DFT results

monoclinic Ga5InSe3Te3 (Cm), +1% biaxial (001) strain at constant perpendicular cell length | r2SCAN meta-GGA | calculated band gap: 1.30 eV
hexagonal C2InNb4Ni(11-20) (P-6m2), 4.7-Å-thick slab | DFT (PBEsol) | calculated band gap: 0.00 eV
monoclinic HgMoO4 (C2/c) | HSE06 hybrid DFT | calculated band gap: 3.53 eV
trigonal Li4O9Re2 (P-3c1) | G0W0 with spin-orbit coupling | calculated band gap: 4.59 eV
rhombohedral CGe (R-3m), under biaxial strain of +1.5% in the (10-10) plane | HSE06 hybrid DFT | calculated band gap: 1.10 eV
rhombohedral Gd6O12U | HSE06 hybrid DFT | calculated band gap: 3.60 eV
YBr3 (R-3), sheet, 4 layers | HISS | calculated band gap: 5.65 eV
CsHgBr3 (Pm-3m) | HSE06 hybrid DFT | calculated band gap: 0.00 eV; vs lab value: CsHgBr3 (trigonal noncentrosymmetric, P32): band gap 3.0 eV (powder, UV-vis diffuse reflectance)
Sr2Ti2As2OF2 (I4/mmm), (100) surface, 8.0 Å film | HSE06 hybrid DFT | calculated band gap: 0.33 eV
orthorhombic Cd2HgS2Te (Imm2) | HISS | calculated band gap: 1.22 eV
AlSeCl (Pmmn) | HSE06+D3 | calculated band gap: 2.13 eV
triclinic AgGaGeS3Se (P1) | HSE06 hybrid DFT | calculated band gap: 2.80 eV
Sc3Cu3Bi4 (I-43d) | HSE06 hybrid DFT | calculated band gap: 0.59 eV
Sr2V0.375Sn0.625O4 (I4/mmm), random alloy | HSE06 hybrid DFT | calculated band gap: 2.90 eV
cubic CaIn5O8 (F-43m), under an applied pressure of 15 GPa | HSE06 hybrid DFT | calculated band gap: 0.00 eV
orthorhombic CuHf2Si3 (Cmcm) | r2SCAN meta-GGA | calculated band gap: 0.00 eV
tetragonal CoCrMnO4 (P4_122) | HSE06 hybrid DFT | calculated band gap: 1.66 eV
triclinic C3H5NSe2 (P-1) | DD-r2SCANH | calculated band gap: 4.81 eV
triclinic Ag14Mn2Te9 (P-1) | HSE06 hybrid DFT | calculated band gap: 0.67 eV
trigonal CsF6HgY (P312), +2% [0001] uniaxial strain, lateral dimensions fixed | HSE12+SOC | calculated band gap: 5.90 eV
hexagonal Sb3Se4 (P6_3/m) | HSEsol | calculated band gap: 0.00 eV
trigonal CdMnSe2 (P-3m1), 3/3 SL | r2SCAN meta-GGA (remark: not the ground state) | calculated band gap: 0.24 eV
rhombohedral S3TeZn4 (R3m) | HSE06 hybrid DFT | calculated band gap: 1.21 eV
tetragonal As7Ba3LaNi8Si (P4mm) | r2SCAN meta-GGA | calculated band gap: 0.00 eV